Computed values

formula & space group & system & functional & remark & result & observed \\
\hline
Ca$_2$FeIr$_4$Si$_3$ & P$\bar{4}$m2 & - & r²SCAN + spin-orbit coupling & - & magnetocrystalline anisotropy energy per unit volume 2.59 MJ/m³; MCA energy 2.7 meV per magnetic atom & - \\
FePd$_6$Sb & P4/mmm & - & r2SCAN meta-GGA & - & number of 3d electrons per iron atom in filled states 6.3; iron 3d band centre (filled states only, Fermi level at zero) -4.27 eV; number of 4d electrons per palladium atom in filled states 9.4; palladium 4d band centre (filled states only, Fermi level at zero) -2.90 eV; number of 5s electrons per antimony atom in filled states 1.6; antimony 5s band centre (filled states only, Fermi level at zero) -9.93 eV & - \\
Eu$_2$GeI$_6$ & P$\bar{3}$1m & - & r²SCAN+rVV10 & - & conduction-band effective mass parallel to the ab plane 1.0 m0; effective mass of electrons along the crystallographic c axis 0.89 m0 & - \\
V$_2$Ru$_3$Zn & P4/mmm & uniaxially strained by -0.8% along [001] & DFT (PBEsol) & - & lowest zone-center optical phonon frequency (negative if imaginary) 120.3 cm⁻¹ & - \\
Sm$_3$BiO$_7$ & Cmcm & - & r2SCAN meta-GGA & - & minimum bismuth–oxygen bond distance d$_{min}$ 2.08 angstrom; minimum samarium–oxygen bond distance d$_{min}$ 2.28 angstrom & - \\
Ga$_2$AlP$_3$ & C222 & - & HSE06 hybrid DFT & - & formation energy from the elements -0.58 eV/atom & - \\
Cs$_2$TlCuF$_6$ & Fm$\bar{3}$m & - & r2SCAN meta-GGA & - & electron density-of-states effective mass 18 m0; conduction-band effective DOS at 300 K 1.9e+21 cm⁻³; energy offset of the next same-spin conduction band 0.00 eV; hole effective mass 0.55 m0; valence-band density-of-states effective mass 1.2 m0; hole effective density of states (Nv) at 300 K 3.3e+19 cm⁻³ & - \\
KAgI2 & P-421m & - & r²SCAN+rVV10 & - & calculated density 4.25 g/cm^3; cohesive energy 2.65 eV/atom & - \\
cubic Ge(110)/tetragonal AlInAs$_2$(100) [zincblende (110)] heterojunction & - & - & HSE06 hybrid DFT & not checked against measurements & valence band offset ΔE$_v$ (positive if lower in AlInAs$_2$) 0.73 eV; conduction band offset ΔE$_c$ (positive if lower in AlInAs$_2$) 0.03 eV & - \\
YMnCoSi$_2$ & P4/nmm & double counting: fixed, bands: pbesol, kelvin: 600 & PBEsol+DMFT at 600 K with a fixed double counting, paramagnetic & - & paramagnetic DMFT band gap 0.0 eV; DMFT local moment m$_{loc}$ on long timescales 2.54 Bohr magnetons; instantaneous local moment (DFT+DMFT) 3 Bohr magnetons & - \\
barium manganese fluoride & Cmc2$_1$ & - & rev-vdW-DF2 & - & atomic volume 15.9 Å³ per atom & volume 15.93 Å³/atom (245 K, diffraction) \\
SrNiUSe3 & Cmcm & - & r²SCAN shifted to the HSE06 gap & - & refractive index along the a axis at 589 nm 3.15; refractive index n$_b$ at 589 nm 3.01; n$_c$(589 nm) 2.76 & - \\